First-principles data

At the r²SCAN+rVV10 level, the Sm-Au-Bi compound Sm₃Au₃Bi₄ (space group No. 220) shows a m*_DOS (electrons) of 0.61 mₑ, an effective density of states at the conduction band edge at 300 K of 1.2e+19 cm^-3, an energy distance from the lowest conduction band to the next of 0.00 eV, an effective mass (holes) of 1.2 mₑ, a m*_DOS,h of 7.0 mₑ and a valence-band effective DOS at 300 K of 4.7e+20 cm^-3.
According to r²SCAN+U, phosphophyllite (Zn₂Fe(PO₄)₂·4H₂O) has a hull distance of 4 meV atom⁻¹ and a D_calc of 3.15 g/cm^3. When it is measured, the density is 3.08 g/cm³ (phosphophyllite, from specific gravity).
According to r²SCAN with spin–orbit coupling, valence-band holes in rubidium cadmium zirconium fluoride RbCdZrF₇ (space group No. 63) (remark: The holes are so heavy that they may hop rather than move in bands, which the calculation assumes) has a largest ratio of power factor to scattering time at 300 K of 4.6 ×10¹⁰ W/(m K² s), a largest ratio of power factor to scattering time at 600 K of 2.9 ×10¹⁰ W/(m K² s) and a largest ratio of power factor to scattering time at 900 K of 2.3 ×10¹⁰ W/(m K² s).
According to PBEsol, B-type yttrium oxide (+0.75% [100] uniaxial strain) (remark: without LO-TO splitting) has a highest-frequency Γ mode without LO–TO splitting of 601 cm⁻¹. In experiments on unstrained Y2O3 (Ia-3), the highest zone-centre phonon is 592 cm⁻¹ (powder, Raman).
At the r²SCAN level, Ca2CuAu3Ge4 (space group P-4m2) shows a volume-normalised absorption cross-section of a small spherical particle in water over 400–700 nm of 23 μm²/μm³ and a volume-normalised absorption cross-section of a small spherical particle in water over 700–1350 nm of 5.7 μm²/μm³.
According to HSE06, the tungsten aluminum oxide WAlO₄ (space group No. 65) (+3.6% (010) biaxial strain, out-of-plane dimension fixed) has an electronic DOS in a window of about ±0.2 eV centered on the Fermi energy of 0.066 states/eV per atom, an energy difference ΔE with respect to the unstrained lattice of 51.16 meV atom⁻¹ and a mean in-plane stress σ∥ (positive = tensile) of 21.06 GPa.
At the r²SCAN level, Ca2Rh3Sb (space group R-3m) shows an interband contribution to ε2 at 0.5 eV of 96, an interband contribution to ε2 at 0.75 eV of 38, an interband contribution to ε2 at 1 eV of 36, an interband contribution to ε2 at 1.25 eV of 33, an interband contribution to ε2 at 1.5 eV of 26 and an interband contribution to ε2 at 2 eV of 16.
At the r²SCAN level, the zirconium niobium carbide ZrNb₃C₄ (space group No. 65) shows a Zr 4d electron count per atom (filled states) of 2.8, a Nb 4d electron count per atom (filled states) of 3.8, a C 2p electron count per atom (filled states) of 3.3 and a DOS-weighted average of E − EF over occupied C 2p states of -4.15 eV.
According to r²SCAN, ordered Rb₀.₈Na₀.₂H (space group No. 166) has an electron mass m* in the basal (ab) plane of 0.49 mₑ and an electron effective mass along the c axis of 0.57 mₑ.
According to r²SCAN, α-gadolinium has a volume per atom of 34 Å³/atom. When Gd (P63/mmc) is measured, the volume is 33.10 Å³/atom (diffraction).
According to r²SCAN+U, FeSbO₂F₂ (space group No. 15) (at 600 kelvin) has a median mean free path of heat carriers of 12 nm, a κ-weighted median phonon speed of 2.7 km s⁻¹ and a τ_median of heat-conducting phonons of 4.3 ps.
According to r²SCAN, the lanthanum palladium tin antimonide LaPd₂SnSb (space group No. 129) has a real part of the dielectric function at 633 nm of -1.8 and an ε2 at 633 nm of 16.